When zirconium tantalum nitride (ZrTaN2) (space group P-6m2) is calculated with DFT (r2SCAN), the bulk modulus is 304 GPa.
When Nb-doped (10^20.49 cm⁻³) WS2 alloyed with 17% WSe2 and grown at 1000 °C with an anion share of 0.9 is calculated with VASP (PBEsol with hybrid band edges) (remark: an upper limit), the log₁₀ of the charge carried by compensating defects in e per cm³ is 12.
We ran DFT (r2SCAN) on potassium copper gallium sulfide (KCu2GaS3) (space group Ama2) and found that its D_calc is 3.87 g/cm³, its decomposition energy ΔE_d (compound minus competing phases) is 110 meV/atom and its cohesion energy is 3.61 eV per atom.
We ran DFT (r2SCAN) on Gd2H4Te (space group R-3m) and found that its max. atomic moment is 6.87 μB, its magnetic polarization J is 0.00 T and its energy by which FM order is favored over the best competing order is -8 meV per magnetic atom.
When B19 MoIr (space group Pmma) is calculated with DFT (PBEsol), the mean Fermi velocity ⟨v_F⟩ is 5.751 10⁵ m/s, the Hill shear modulus is 193.8 GPa, the Hill Young's modulus E_H is 489.1 GPa, the Poisson's ratio (Hill) is 0.262, the polycrystalline longitudinal elastic wave velocity v_l is 6.041 km s⁻¹ and the transverse sound velocity v_t of the polycrystalline aggregate is 3.432 km s⁻¹.
When SiC (space group P3m1) is calculated with PBE0@PBE, the calculated minimum vertical band gap is 3.908 eV. When SiC (cubic, F-43m) is measured, the smallest direct gap is 6.0 eV (300 K).
We ran a calculation of effective masses (r2SCAN on HSE06's structure, without spin-orbit coupling) on SrAgAsO4 (space group Cmcm) and found that its smallest principal effective mass of holes is 0.96 mₑ, its m_h* along the heaviest direction is 7.41 mₑ, its energy separation to the next band at the valence band maximum is 0.00 eV, its r2SCAN minimum direct CB1–CB2 splitting near the CBM is 2.43 eV and its smallest energy separation to the next band among states near the valence band maximum is 0.00 eV.
When the (110) surface of AlTaO4 (space group I41md) (4.6 Å film) is calculated with vdW-DF-C09, the surface IP is 8.03 eV.
When TiBi2 (space group Fddd) is calculated with DFT (r2SCAN), the λ⟨ω²⟩ (r2SCAN) is 89 meV² and the logarithmic moment ω_log of the Eliashberg spectral function at the r2SCAN level is 11.5 meV.
When barium lead fluoride (BaPbF6) (space group C2/m) is calculated with DFT (r2SCAN), the calculated smallest valence-to-conduction band separation at the same k-point is 3.50 eV.
When the Rh-Al compound RhAl3 (space group Pm-3m) is calculated with PET-OMat-S (machine-learned potential), the cell volume per atom is 14.5 Å3/atom.
We ran hybrid DFT (HSE06) on potassium lead oxide (K2PbO3) (space group Cmc21) and found that its calculated smallest valence-to-conduction band separation at the same k-point is 2.75 eV.
We ran HSE06 defect energies with PBEsol corrections on Cu2O:Na (N_Na = 10^17.5 cm⁻³, T_growth = 450 °C, anion share = 1) and found that its acceptor energy level is 0.145 eV.
When CoICl (space group Cc) is calculated with r2SCAN+U, the max. atomic moment is 2.55 μB, the magnetic polarization J is 0.00 T and the energy by which FM order is favored over the best competing order is -25 meV per magnetic atom.
When the La-Zn compound LaZn (space group Pm-3m) is calculated with PET-OMat-S (machine-learned potential), the cell volume per atom is 26.6 Å3/atom. When it is measured, the volume is 26.37 Å³/atom (diffraction).
When a nanosheet of BiSbTe3 (space group P2/m) (1 layer) is calculated with PBE+D3(BJ) (remark: doubtful), the cleavage energy E_cl is 0.41 J/m².
When diamond-cubic Ge (space group Fd-3m) (+0.75% biaxial strain in the (001) plane) is calculated with PBEsol on HSE06 bands + spin-orbit coupling (remark: doubtful), the μ_h (300 K, perpendicular to the strained plane) is 9548 cm2/V·s. In the lab, unstrained Ge (Fd-3m) shows a hole mobility of 1900 cm²/(V s) (bulk).
We ran the learned potential PET-MAD, at its own relaxed structure and not DFT's on sodium ruthenium arsenide (Na3RuAs2) (space group Ibam) and found that its MLIP-relaxed volume is 23.04 Å3/atom, its formation energy from a machine learning potential at its own optimized geometries is -0.444 eV per atom and its ΔE_MLIP vs. competing phases (all phases MLIP-relaxed) is 70 meV/atom.
We ran DFT (PBEsol) on titanium tantalum niobium carbide (TiTa2NbC4) (space group I-4m2) (remark: without LO-TO splitting) and found that its highest Γ-point phonon frequency is 663 cm^-1.
When MgFeMoO4 (space group Imma) is calculated with r2SCAN+U, the E_form is -2.16 eV per atom.
When hcp Sc (space group P63/mmc) (at 4.5 GPa) is calculated with DFT (r2SCAN), the ρ_ab (phonon-limited, 300 K) is 82.43 μΩ cm, the ρ_ph(300 K) along c is 32.31 μΩ cm, the electron-phonon coupling constant λ is 0.693 and the electron MFP at room temperature is 1.802 nm. Experimentally, Sc (P63/mmc) at ambient pressure has a resistivity of 26.9 μΩ cm (along c, 295 K, handbook value). Experimentally, Sc (α, hcp (A3), P63/mmc) at ambient pressure has a resistivity of 64.2 μΩ cm (in the basal plane, 298 K).
When the Mo-Ti compound Mo3Ti (space group Pm-3n) is calculated with EAM (force field), the bulk modulus is 227 GPa.
When tantalum molybdenum nitride (TaMoN) (space group P3m1) is calculated with DFT (r2SCAN) (remark: doubtful), the room-temperature resistivity is 61.8 μΩ cm.
We ran PET-OMAD-S (machine-learned potential) on tin lead telluride (SnPb3Te4) (space group Pm-3m) and found that its cell volume per atom is 32.9 Å3/atom.